Within r²SCAN, calcium scandate (space group Pnma) is found to have a volume per atom of 12 Å³/atom. In the lab, CaSc2O4 (Pnma) shows a volume of 12.20 Å³/atom (diffraction).
NaClO4·2H2O (space group P-1) was studied in r2SCAN+rVV10, where its volume per atom equals 11 Å³/atom.